Crystal & Space group & System & lab value & Method & Remark & Result \\
\hline
La2CuNiO6 & R-3 & - & - & r²SCAN+U & - & N(E_F) 0.14 per eV per atom \\
triclinic C26H28CdN4O8 & P-1 & - & - & r²SCAN+rVV10 & - & mean atoms-in-molecules (AIM) basin volume for N 13.7 Å³; mean atoms-in-molecules (AIM) basin volume for H 5.6 Å³; mean atoms-in-molecules (AIM) basin volume for Cd 14.6 Å³; mean atoms-in-molecules (AIM) basin volume for C 9.5 Å³; mean atoms-in-molecules (AIM) basin volume for O 15.6 Å³ \\
monoclinic Y5PuS6 & C2/m & - & - & r²SCAN & - & formation energy from the elements -2.26 eV atom⁻¹ \\
Zr3MnFe8 & R3m & - & - & r²SCAN & - & N(E_F) 0.40 per eV per atom \\
monoclinic Li2MnNpS4 & P2/m & - & - & r²SCAN & - & energy above hull (E_hull) 12 meV/atom; atomisation energy per atom 4.37 eV atom⁻¹; ρ 4.71 g/cm³; energy of formation including the spin-orbit interaction -1.551 eV atom⁻¹ \\
orthorhombic SrCa2H6 & Immm & - & - & r²SCAN shifted to the HSE06 gap & - & calculated absorption onset relative to the band gap 2.71 eV; optical absorption edge at 10 μm⁻¹ (direct transitions only) 4.31 eV; direct contribution to the absorption coefficient at 589 nm 0.00 per μm; ideal solar cell efficiency for a 0.5 μm thick absorber with direct absorption only 0.2 % \\
monoclinic BiInS3 & P21/m & Sn substituting for Bi & - & r²SCAN+rVV10 with HSE06 band edges & further charges may be stable & full width at half maximum of the emission band at room temperature for hole capture at charge -1 0.33 eV \\
SrPd2As2 & P4/nmm & - & SrPd2As2 (ThCr2Si2-type, collapsed tetragonal, I4/mmm): Debye temperature 298 K (single crystal, calorimetric, low-temperature heat capacity) & r²SCAN & metallic, and in good metals electrons carry most of the heat & ratio of bulk to shear moduli (K/G) 3.18; v_l 4.27 km/s; transverse elastic wave velocity v_t 2.01 km/s; average elastic wave velocity v_m 2.26 km/s; θ_D 248 K; minimum lattice thermal conductivity κ_min 0.63 W/(m·K) \\